trigonal AlGa4BAs6 (space group P3m1) (biaxially strained by -1% in the (11-20) plane) was studied in GFN1-xTB (tight binding), where its energy relative to the unstrained cell equals 1.699 meV/atom and its mean in-plane stress, positive in tension equals -1.255 GPa.

Conduction-band electrons in 3R-RhCuO2 was studied in r2SCAN + SOC (remark: The undoped crystal's own electrons and holes change the coefficient by 10 μV/K or more up to 10¹⁹ per cm³ at 900 K, and the second set's often at heavier doping and lower temperature too. Those values hang on the gap, and on giving electrons and holes the same relaxation time. r2SCAN usually makes a gap too narrow. HSE06 gives these bands a gap of 2.26 eV), where its Seebeck coefficient at 300 K (doping 1e+18 per cm³) equals -586 μV/K, its Seebeck coefficient at 300 K (doping 1e+19 per cm³) equals -389 μV/K, its Seebeck coefficient at 300 K (doping 1e+20 per cm³) equals -200 μV/K and its Seebeck coefficient at 300 K (doping 1e+21 per cm³) equals -62 μV/K.

orthorhombic NiSb2 (space group Pnnm) was studied in r2SCAN meta-GGA, where its interband ε2 (0.5 eV) equals 23, its interband ε2 (0.75 eV) equals 24, its interband ε2 (1 eV) equals 22, its interband ε2 (1.25 eV) equals 24, its interband ε2 (1.5 eV) equals 28 and its interband ε2 (2 eV) equals 37.

The (31-1) surface of Pb2(SO4)F2 (space group C2/c) (ending in PbO3F over S) was studied in r2SCAN meta-GGA, where its outer atoms move out from slab middle (F) equals -0.17 Å and its outer atoms move out from slab middle (Pb) equals -0.10 Å.

Within r2SCAN meta-GGA, tetragonal GaMg2LaGe (space group I4mm) is found to have a permittivity at 633 nm (ε1) of 0.82 and a permittivity at 633 nm (ε2) of 20.

cubic FeCrSi (space group F-43m) was studied in SevenNet-0 (machine-learned potential), where its longitudinal speed of sound in a polycrystal equals 5.953 km/s, its transverse speed of sound in a polycrystal equals 1.283 km/s and its elastic Debye temperature equals 184.8 K.

triclinic C10H10Cl2N2 (space group P-1) was studied in r2SCAN+rVV10, where its calculated band gap equals 3.76 eV.

cubic PtBaSi (space group P213) was studied in GGA-PBEsol, where its volume equals 24.1 Å³/atom.

Ba3Pd8In (space group R3m) was studied in r2SCAN meta-GGA, where its width of hyperbolic range equals 0.00 eV and its mean interband ε2 from 800 to 2500 nm equals 25.

AlN deposited on 4H-SiC was studied in dielectric-dependent PBE0 (remark: a learned potential made the glass), where its calculated insulator gap equals 3.64 eV.

Within r2SCAN+rVV10, tetragonal UCs4Se4 (space group I-42m) is found to have an effective density of valence states at 300 K of 1.6e+21 per cm³, a distance to the next valence band of its spin of 0.00 eV and a distance to the valence top of the other spin of 0.68 eV.

Within HSE06 + SOC, conduction-band electrons in cubic NH4BPO4F (space group P213) is found to have a Seebeck coefficient at 900 K (doping 1e+18 per cm³) of -563 μV/K, a Seebeck coefficient at 900 K (doping 1e+19 per cm³) of -366 μV/K and a Seebeck coefficient at 900 K (doping 1e+20 per cm³) of -180 μV/K.

rhombohedral ordered HgSe0.5Te0.5 (space group R3m) was studied in GGA-PBEsol, where its lowest optical phonon at the zone centre (negative if imaginary) equals 17.68 cm⁻¹.

Mn on Zn's site in BaZnO2 (space group P3121) was studied in HSE06 hybrid DFT, where its transition level above valence band (+3/+2) equals 0.46 eV, its transition level below conduction band (+3/+2) equals 3.48 eV, its transition level above valence band (+2/+1) equals 0.79 eV, its transition level below conduction band (+2/+1) equals 3.15 eV, its transition level above valence band (+1/0) equals 1.88 eV and its transition level below conduction band (+1/0) equals 2.05 eV.

Within HSE06 hybrid DFT, CaF2 (space group Fm-3m) (-1.5% biaxial strain in the (110) plane) is found to have a volume of 13.4 Å³/atom. In experiments on unstrained CaF2 (Fm-3m), the volume is 13.59 Å³/atom (298 K, diffraction).

Within r2SCAN meta-GGA, Ga2Al3S8 (space group C2/m) is found to have a lowest optical phonon at the zone centre (negative if imaginary) of 100.3 cm⁻¹.

aragonite-type SrCO3 was studied in rev-vdW-DF2, where its isotropic shear modulus equals 31.8 GPa, its isotropic Young's modulus equals 81.6 GPa, its isotropic Poisson's ratio equals 0.284, its elastic constant C11 equals 74.2 GPa, its elastic constant C12 equals 33.2 GPa and its elastic constant C13 equals 43.6 GPa. As measured, it has a shear modulus of 31 GPa (Brillouin scattering).

Within r2SCAN meta-GGA, Ta0.7Si0.3O2.01N0.22 deposited on GaN (remark: a learned potential made the glass) is found to have an insulator density of 5.578 g/cm³ and an insulator's optical permittivity of 3.478.

monoclinic InTl2K3O6 (space group C2/m) was studied in r2SCAN shifted to the HSE06 gap, where its calculated onset above band gap equals 0.59 eV, its onset of direct absorption at 10 per μm equals 3.56 eV, its direct absorption at 589 nm equals 0.00 per μm and its efficiency of an ideal solar cell 0.5 μm thick by direct absorption equals 5.3 %.

Within r2SCAN+rVV10, non-crystalline silicon calcium magnesium oxide (Si0.68Ca0.26Mg0.06O1.68) (remark: a learned potential made the glass) is found to have a Cahill-Pohl minimum thermal conductivity at 300 K of 1.0 W/(m K), a Cahill-Pohl minimum thermal conductivity at high temperature of 1.2 W/(m K), a longitudinal speed of sound of 5.65 km/s and a transverse speed of sound of 3.20 km/s.

The (101) surface of orthorhombic MoNd3O7 (space group P212121) was studied in the study of adsorption in HSE06+D4 (starting from r2SCAN's structures), where its adsorption energy of CO by HSE06+D4 equals -1.42 eV.

A nanosheet of trigonal BiSeBr (space group P3m1) (thickness of 2 layers) was studied in rVV10, where its cleavage energy equals 0.34 J/m2.

monoclinic C2H4CdCl2N4 (space group P21/c) was studied in r2SCAN+rVV10, where its mean electron mass equals 2.60 m_e.

hexagonal Cu4Hf3Ge2 (space group P-62m) was studied in r2SCAN meta-GGA, where its mean on site force constant (Hf) equals 163 N/m, its mean on site force constant (Cu) equals 116 N/m and its mean on site force constant (Ge) equals 194 N/m.